Computed values

| crystal | symmetry | system | method | remark | result | experiment |
|---|---|---|---|---|---|---|
| La2Si3O9 | P6_3/m | - | r²SCAN | - | energy above the hull (EAH) 43 meV/atom; cohesive energy per atom 6.73 eV/atom; mass density 4.15 g/cc | - |
| beta-NH4LiSO4 | Pna2_1 | - | r²SCAN | has imaginary modes; without LO-TO splitting | highest phonon wavenumber at q = 0 (without LO–TO splitting) 3469 1/cm | - |
| In3PdSr2 | Cm | - | DFT-LDA | - | computed band gap 0.00 eV | - |
| ScCuBaTe2Se | Cmcm | N-on-Se substitution (N(Se)) | DD-RSH-CAM | - | (0/-) thermodynamic transition level above the valence band edge 0.01 eV; (0/-) thermodynamic transition level below the conduction band edge 1.21 eV | - |
| Ni4La2Sb3As | P-4m2 | - | r²SCAN | - | N(EF) including spin-orbit coupling 0.38 per eV per atom | - |
| Ni3P2O8 | R-3m | - | r²SCAN+U | - | total magnetic moment per atom 0.00 Bohr magnetons per atom | - |
| V(110)/Al2O3(11−20) (corundum type) stack | - | - | r²SCAN+rVV10 | - | interfacial spacing d 1.51 Å | - |
| zinc-blende SiGe | F-43m | C on Si's site next to interstitial H, an ordered alloy | HSE | C_Si–H_i(-1) can rearrange into a lower defect; C_Si–H_i can rearrange into a lower defect; shallow levels aren't counted | lowest stable charge state -1 e | - |
| SnGeS3 | P2_1/c | - | r²SCAN + spin-orbit coupling | - | relaxation-time-normalized electrical conductivity of the undoped crystal along its most conductive axis at 900 K 0.00040 ×10¹⁸ per Ω m s; electrical conductivity divided by relaxation time (undoped, second-best conducting axis, 900 K) 0.00027 ×10¹⁸ per Ω m s; σ/τ (no doping, third principal direction, T = 900 K) 0.00013 ×10¹⁸ per Ω m s | - |
| CuYPbSe2S | Cmcm | - | r²SCAN | - | closest Cu–S contact distance 2.39 Å; closest Cu–Se contact distance 2.46 Å; closest Y–S contact distance 2.74 Å; closest Pb–S contact distance 3.07 Å | - |
| Cu3Rh2Sr | Cmcm | - | r²SCAN | - | mean atoms-in-molecules (AIM) charge on Sr 1.41 e; mean atoms-in-molecules (AIM) charge on Rh -0.58 e; mean atoms-in-molecules (AIM) charge on Cu -0.08 e | - |
| RuTeS | Pbca | - | r²SCAN+rVV10 | - | mass density 7.73 g/cc; signed distance to the hull of all other phases (positive above) 63 meV/atom; cohesive energy per atom 4.60 eV/atom | - |
| VTc2O9 | Cmc21 | - | r²SCAN+rVV10 | - | electric field gradient (EFG) Vzz at vanadium nuclei 1.09 ×10²¹ V/m²; EFG asymmetry parameter η at the V site 0.71; V NQCC (absolute value) 1.37 MHz; highest NQR transition frequency for V 0.278 MHz | - |
| Ca2P2S6 | R-3 | - | r²SCAN+rVV10 | - | ratio of bulk modulus to shear modulus 1.66; compressional wave velocity 4.34 km s⁻¹; transverse elastic wave velocity vt 2.51 km s⁻¹; vm 2.79 km s⁻¹; Debye temperature θD 289 K; minimum lattice contribution to the thermal conductivity 0.63 W/m-K | - |
| SnCa2Te3 | P-3m1 | - | r²SCAN+rVV10 | - | hole effective mass in the ab plane 0.49 m_e; c-axis hole effective mass 0.30 m_e | - |
| Zn5Ag4Nb | P4/mmm | - | r²SCAN | - | formation energy -0.05 eV/atom | - |
| CdAu2GeTe4 | I-42m | on the lattice of Au2CdSiTe4 | PET-MAD-S 1.6 (machine-learned potential) | without LO-TO splitting | highest phonon wavenumber at q = 0 (without LO–TO splitting) 213 1/cm | - |
| AuK3Te | Cmcm | - | r²SCAN+rVV10 | - | computed direct band gap 2.02 eV; computed band-gap energy (incl. SOC) 1.83 eV | - |
| rock-salt MgO | - | - | HSEsol | of the electrons alone, at long wavelengths | refractive index n 1.72; optical anisotropy Δn 0.000 | refractive index = 1.74 (periclase, visible light) |
| Sn2GaFe3 | P6/mmm | - | r²SCAN | - | electric field gradient (EFG) Vzz at tin nuclei -21.5 ×10²¹ V/m²; EFG asymmetry parameter η at the Sn site 0.00 | - |
| AlCuPt | C2/m | - | r²SCAN | - | modulus of rigidity (G) 51.8 GPa; E-modulus 142 GPa; lateral contraction ratio ν 0.37; mass density 11.7 g/cc; hydrostatic bulk modulus 181 GPa; Ranganathan–Ostoja-Starzewski anisotropy index 3.2 | - |
| La8Te | P-62m | - | r²SCAN | - | total spin moment (SOC included) 0.36 μB per formula unit | - |
| Ag6YCa | C2/m | - | r²SCAN | - | mean atoms-in-molecules (AIM) charge on Ca 1.38 e; mean atoms-in-molecules (AIM) charge on Y 1.70 e; mean atoms-in-molecules (AIM) charge on Ag -0.51 e | - |
| Gd2WO6 | P212121 | - | r²SCAN | - | separation of the two highest valence bands in the VBM spin channel 0.00 eV | - |
| cubic perovskite PbCsBr3 | - | -1.5% uniaxial strain along [001] | r²SCAN | - | harmonic average of the effective mass of holes over crystal directions 0.168 m_e; strain energy Es 1.616 meV/atom; stress along the uniaxial loading direction (positive for tension) -0.779 GPa | unstrained PbCsBr3 (Pnma): hole mass = 0.24 m_e (single crystal, angle-resolved photoelectron spectroscopy) |
| Ru2SrGe2B | P4/mmm | (001) face | r²SCAN | - | surface energy γ 0.72 J m⁻² | - |
| HgSrO2 | R-3m | - | GW (G0W0 from r²SCAN) | - | computed direct band gap 4.95 eV; spectral weight of the quasiparticle peak at the VBM 0.74; Z_CBM 0.81; computed band-gap energy (incl. SOC) 4.58 eV; computed minimum vertical band gap in the presence of SOC 4.87 eV | - |
| BiInCdMg | Pmmm | - | r²SCAN+D3(BJ)-ATM | doubtful | mixing enthalpy with respect to P4/mmm Mg2InBi and P4/mmm Cd2InBi -14.46 meV/atom | - |
| Sn2Ca6Ge | P-62m | - | r²SCAN | - | compression modulus 38 GPa | - |
| BiSnPd2La | P4/nmm | - | r²SCAN | - | closest Pd–Sn contact distance 2.67 Å; closest Pd–Bi contact distance 2.68 Å; closest La–Bi contact distance 3.51 Å | - |
| Cr2MnCuO6 | P1 | - | r²SCAN+U | - | μ0M 0.96 T | - |
| Sc7Au8YS16 | Pm | - | r²SCANh | - | formation energy -1.41 eV/atom | - |